{"compound": "Hf3ZrN4", "space_group": "P4/mmm", "method": "DFT (PBEsol)", "lowest optical phonon at the zone centre (negative if imaginary) [cm⁻¹]": 107.8, "mean linear thermal expansion coefficient at 300 K [10⁻⁶/K]": 6.099, "thermal expansion coefficient across the c axis at 300 K [10⁻⁶/K]": 6.326, "thermal expansion coefficient along the c axis at 300 K [10⁻⁶/K]": 5.646, "mean Grüneisen parameter at 300 K": 1.817, "heat capacity at constant pressure at 300 K [J/(mol K)]": 160.24}
{"compound": "xenotime-type scandium arsenate (ScAsO4)", "method": "DFT (PBEsol)", "lowest optical phonon at the zone centre (negative if imaginary) [cm⁻¹]": 82.72, "mean linear thermal expansion coefficient at 300 K [10⁻⁶/K]": 4.619, "mean Grüneisen parameter at 300 K": 0.805, "heat capacity at constant pressure at 300 K [J/(mol K)]": 109.80, "entropy at 298.15 K [J/(mol K)]": 105.96}
{"compound": "heazlewoodite-type trinickel diselenide (Ni3Se2)", "method": "PET-OMAD-S (machine-learned potential)", "lowest optical phonon at the zone centre (negative if imaginary) [cm⁻¹]": 160.7, "mean linear thermal expansion coefficient at 300 K [10⁻⁶/K]": 12.30, "mean Grüneisen parameter at 300 K": 1.662, "heat capacity at constant pressure at 300 K [J/(mol K)]": 117.85, "entropy at 298.15 K [J/(mol K)]": 148.25}
{"compound": "CaCu5-type LaCu5", "space_group": "P6/mmm", "method": "DFT (PBEsol)", "lowest optical phonon at the zone centre (negative if imaginary) [cm⁻¹]": 30.47, "mean linear thermal expansion coefficient at 300 K [10⁻⁶/K]": 14.10, "mean Grüneisen parameter at 300 K": 1.783, "heat capacity at constant pressure at 300 K [J/(mol K)]": 149.28, "entropy at 298.15 K [J/(mol K)]": 222.90}
{"compound": "CaCu2Si2", "space_group": "I4/mmm", "method": "PET-OMAD-S (machine-learned potential)", "lowest optical phonon at the zone centre (negative if imaginary) [cm⁻¹]": 118.1, "mean linear thermal expansion coefficient at 300 K [10⁻⁶/K]": 14.24, "mean Grüneisen parameter at 300 K": 1.714, "heat capacity at constant pressure at 300 K [J/(mol K)]": 115.10, "entropy at 298.15 K [J/(mol K)]": 139.60}
{"compound": "SiC", "space_group": "Imm2", "method": "DFT (PBEsol)", "lowest optical phonon at the zone centre (negative if imaginary) [cm⁻¹]": 301.8, "mean linear thermal expansion coefficient at 300 K [10⁻⁶/K]": 2.155, "mean Grüneisen parameter at 300 K": 0.562, "heat capacity at constant pressure at 300 K [J/(mol K)]": 29.32, "entropy at 298.15 K [J/(mol K)]": 20.26, "measured": "SiC (alpha, P63mc): heat capacity = 26.76 J/(mol K) (298 K); SiC (hexagonal, P63mc): linear thermal expansion coefficient = 4.7 10⁻⁶/K (mean value, temperature range unclear); SiC (phase not stated): Grüneisen parameter = 0.76 (300 K), standard entropy = 16.5 J/(mol K) (298 K)"}
{"compound": "RbO3I", "space_group": "R3m", "method": "DFT (PBEsol)", "lowest optical phonon at the zone centre (negative if imaginary) [cm⁻¹]": 81.18, "mean linear thermal expansion coefficient at 300 K [10⁻⁶/K]": 38.90, "thermal expansion coefficient across the c axis at 300 K [10⁻⁶/K]": 43.01, "thermal expansion coefficient along the c axis at 300 K [10⁻⁶/K]": 30.66, "mean Grüneisen parameter at 300 K": 1.626, "heat capacity at constant pressure at 300 K [J/(mol K)]": 110.05}
{"compound": "GaAlBP3", "space_group": "P3m1", "method": "PET-OMAD-S (machine-learned potential)", "lowest optical phonon at the zone centre (negative if imaginary) [cm⁻¹]": 79.58, "mean linear thermal expansion coefficient at 300 K [10⁻⁶/K]": 3.823, "thermal expansion coefficient across the c axis at 300 K [10⁻⁶/K]": 4.019, "thermal expansion coefficient along the c axis at 300 K [10⁻⁶/K]": 3.431, "mean Grüneisen parameter at 300 K": 0.576, "heat capacity at constant pressure at 300 K [J/(mol K)]": 119.70}
{"compound": "antiperovskite La3InN", "space_group": "Pm-3m", "method": "PET-OMAD-S (machine-learned potential)", "lowest optical phonon at the zone centre (negative if imaginary) [cm⁻¹]": 51.06, "mean linear thermal expansion coefficient at 300 K [10⁻⁶/K]": 8.233, "mean Grüneisen parameter at 300 K": 1.082, "heat capacity at constant pressure at 300 K [J/(mol K)]": 121.60, "entropy at 298.15 K [J/(mol K)]": 238.00}
{"compound": "arsenopyrite iron arsenic sulfide (FeAsS)", "method": "DFT (PBEsol)", "lowest optical phonon at the zone centre (negative if imaginary) [cm⁻¹]": 142.8, "mean linear thermal expansion coefficient at 300 K [10⁻⁶/K]": 7.145, "mean Grüneisen parameter at 300 K": 1.398, "heat capacity at constant pressure at 300 K [J/(mol K)]": 63.78, "entropy at 298.15 K [J/(mol K)]": 61.14, "measured": "linear thermal expansion coefficient = 10.3 10⁻⁶/K (300 to 673 K, in situ synchrotron X-ray diffraction), heat capacity = 68.44 J/(mol K) (arsenopyrite, 298 K), standard entropy = 68.49 J/(mol K) (298.15 K, integrated low-temperature calorimetric heat capacity)"}
{"compound": "fluorite-type scandium dihydride (ScH2)", "method": "DFT (PBEsol)", "lowest optical phonon at the zone centre (negative if imaginary) [cm⁻¹]": 1024, "mean linear thermal expansion coefficient at 300 K [10⁻⁶/K]": 6.096, "mean Grüneisen parameter at 300 K": 0.991, "heat capacity at constant pressure at 300 K [J/(mol K)]": 30.39, "entropy at 298.15 K [J/(mol K)]": 28.089}
{"compound": "CaF2", "space_group": "Fm-3m", "method": "DFT (LDA)", "lowest optical phonon at the zone centre (negative if imaginary) [cm⁻¹]": 279.1, "mean linear thermal expansion coefficient at 300 K [10⁻⁶/K]": 15.84, "mean Grüneisen parameter at 300 K": 1.707, "heat capacity at constant pressure at 300 K [J/(mol K)]": 66.12, "entropy at 298.15 K [J/(mol K)]": 64.89, "measured": "linear thermal expansion coefficient = 18.9 10⁻⁶/K (Kodak Irtran 3), Grüneisen parameter = 1.723 (fluorite, 273.15 K), heat capacity = 68.7 J/(mol K), standard entropy = 68.5 J/(mol K) (298 K)"}